Calculated properties

crystal & space group & experiment & method & CV at 50 K [J/(mol K)] & CV at 100 K [J/(mol K)] & CV at 200 K [J/(mol K)] & CV at 298 K [J/(mol K)] & CV at 600 K [J/(mol K)] & CV at 1000 K [J/(mol K)] \\
\hline
NaAuF4 & I4/mcm & - & r²SCAN & 34.2 & 73.2 & 111.0 & 127.2 & 142.8 & 147.0 \\
Ca5Pt2 & C2/c & - & r²SCAN & 73.5 & 130.9 & 161.0 & 168.0 & 172.9 & 174.3 \\
La2ZnFeO6 & R-3 & - & r2SCAN+U & 42 & 101 & 177 & 209 & 238 & 245 \\
Li2AlO(BO3) & P21/c & - & r²SCAN & 10.4 & 37.6 & 89.6 & 124.0 & 170.4 & 187.2 \\
KNO2 & P21/c & KNO2 (rhombic): heat capacity 25.67 cal/(mol K) (298 K) & r²SCAN & 32.8 & 57.6 & 70.8 & 76.0 & 88.0 & 94.4 \\
VOF3 & Pc & - & r2SCAN+rVV10 & 19.0 & 45.5 & 77.0 & 94.0 & 114.0 & 120.5 \\
CaMg3(CO3)4 & R32 & - & r²SCAN & 34 & 118 & 236 & 302 & 408 & 458 \\
LaRhIrO6 & P-31c & - & r²SCAN & 33.3 & 72.0 & 135.9 & 172.8 & 208.8 & 218.7 \\
BaGa2Te4 & P4/nbm & - & r2SCAN+rVV10 & 88.2 & 137.2 & 163.1 & 169.4 & 172.9 & 174.3 \\
BaSrCa2Te4 & P2/m & - & r2SCAN+rVV10 & 100.8 & 162.4 & 188.8 & 194.4 & 198.4 & 199.2 \\
BaC2S2O6F6 & C2/c & - & r2SCAN+rVV10 & 87 & 146 & 221 & 272 & 357 & 396 \\
C16H12FeN6S4 & P21/c & - & r2SCAN+rVV10 & 117 & 222 & 343 & 445 & 655 & 792 \\
Cs3W2Cl9 & P63/mmc & - & r2SCAN+U+rVV10 & 148 & 244 & 312 & 330 & 344 & 347 \\
calcite-type VBO3 & - & - & r2SCAN+U & 3.5 & 20.0 & 54.0 & 75.5 & 105.0 & 116.5 \\
Li2CuSb & F-43m & - & r²SCAN & 26.8 & 54.4 & 80.8 & 90.0 & 97.2 & 98.8 \\
MgZnPdF6 & P-31c & - & r²SCAN & 30.6 & 87.3 & 160.2 & 190.8 & 215.1 & 221.4 \\
Dy2Tc2O7 & Fd-3m & - & r²SCAN & 35 & 90 & 170 & 212 & 255 & 267 \\
Sc4Bi3Te & Cmmm & - & r2SCAN+rVV10 & 80.8 & 146.4 & 183.2 & 192.0 & 197.6 & 199.2 \\
Rb2PrCl5 & Pnma & - & r2SCAN+rVV10 & 84.8 & 148.0 & 183.2 & 192.0 & 197.6 & 199.2 \\
RbMgP & P4/nmm & - & r2SCAN+rVV10 & 22.2 & 44.4 & 63.6 & 69.3 & 73.5 & 74.4 \\
K2ZnH4 & Pnma & - & r²SCAN & 38.5 & 66.5 & 93.1 & 111.3 & 142.8 & 159.6 \\
Al4SnS7 & Pc & - & r²SCAN & 60 & 130 & 217 & 254 & 287 & 295 \\
ordered Cd0.75Zn0.25Te & P-43m & - & r2SCAN+rVV10 & 25.2 & 40.0 & 47.0 & 48.6 & 49.6 & 49.8 \\
Mg6CrS8 & Fm-3m & - & r²SCAN & 57 & 182 & 303 & 339 & 364 & 370 \\
Sc2Te3 & Immm & - & r2SCAN+rVV10 & 52.0 & 92.0 & 114.5 & 120.0 & 123.5 & 124.5 \\
thortveitite-type Cd2V2O7 & - & heat capacity 223 J/(mol K) (320 K, differential scanning calorimetry) & r²SCAN & 50 & 107 & 174 & 208 & 251 & 265 \\
Ba2Co2ClF7 & P21/m & - & r2SCAN+U & 70 & 157 & 240 & 269 & 292 & 296 \\
Ba2YBiO6 & R-3 & - & r²SCAN & 56 & 118 & 183 & 211 & 238 & 245 \\
SbF5 & C2/c & - & r2SCAN+rVV10 & 30.6 & 63.6 & 100.2 & 119.4 & 139.8 & 145.8 \\
MgSiAsP & I212121 & - & r²SCAN & 17.2 & 42.0 & 73.2 & 85.6 & 96.0 & 98.4 \\
AgMgPt2O6 & Cmmm & - & r²SCAN & 28 & 73 & 143 & 185 & 229 & 242 \\
Cu2NiO3 & Pmmn & - & r2SCAN+U & 16.8 & 51.0 & 99.0 & 121.2 & 141.6 & 146.4 \\